DFT results

| Formula | Symmetry | expt. | Method | Result |
|---|---|---|---|---|
| monoclinic ZrO$_2$ | P2$_1$/c, monoclinic | smallest direct gap = 5.3 eV (monoclinic, electron energy loss spectroscopy) | LDA | calculated smallest direct gap 3.591 eV |
| Sc$_4$NiSi$_8$ | Pmm2, orthorhombic | - | r2SCAN | permittivity at 633 nm (ε1) 3.3; permittivity at 633 nm (ε2) 22 |